First-principles data

tetragonal CsCu2P (cesium copper phosphide) in P4/nmm, tetragonal by HSE06 -> calculated minimum vertical gap between the valence and conduction bands 0.99 eV
trigonal Eu2H3I in P-3m1, trigonal by r2SCAN+rVV10 (remark: the magnetic order is undecided) -> net magnetization 2.33 Bohr magnetons per atom
AsSbI6 in R3, sheet, 2 layers by PBE+D3(BJ) -> cleaving energy 0.23 J m-2
cubic K2SnCl6 in Fm-3m by PBEsol -> enthalpy of formation -1.54 eV per atom; vs expt.: formation enthalpy -1477 kJ/mol (298 K)
monoclinic VOF in P21/c, monoclinic by r2SCAN -> volumetric mass density 4.41 g/cc, energy above the convex hull of competing phases 40 meV per atom, cohesive energy E_c 5.73 eV per atom, total DOS at the Fermi energy 0.31 per eV per atom; vs expt.: VOF (rutile, P42/mnm): density 4.46 g/cm³ (directly observed density)
AgCrS2 in R3m by r2SCAN -> maximum local moment m_max 2.76 μB, magnetization 0.00 T, energy change from FM to the most stable non-FM ordering -3 meV per magnetic atom; vs expt.: ordered moment 2.66 μB (for Cr, 1.5 K, neutron powder diffraction)
monoclinic ordered InSe0.75S0.25 in C2/m, monoclinic by PBEsol+D3 -> reciprocal of the direction-averaged inverse hole effective mass 0.124 m₀
orthorhombic FeMoAs2 (iron molybdenum arsenide) in Pmn21, orthorhombic, (100) biaxial strain, ε_∥ = -4.5%, ε_⊥ = 0 by PBE -> net magnetization 0.49 Bohr magnetons per atom
monoclinic Mg2CdIn2SiO8 in Cm, monoclinic, biaxially strained by +0.8% in the (001) plane by r2SCAN -> E_strained − E_unstrained 0.991 meV per atom, mean biaxial stress (tension positive) 1.824 GPa
orthorhombic Nb-Rh compound NbRh2 in Pnma, orthorhombic, (100) surface plane by PBE -> workfunction 4.09 eV
rhombohedral InGeTe3 in R-3, rhombohedral by HSE06 -> calculated minimum vertical gap between the valence and conduction bands 1.28 eV
tetragonal CeIr3As (cerium iridium arsenide) in P4mm, tetragonal by PBE -> net magnetization 0.00 Bohr magnetons per atom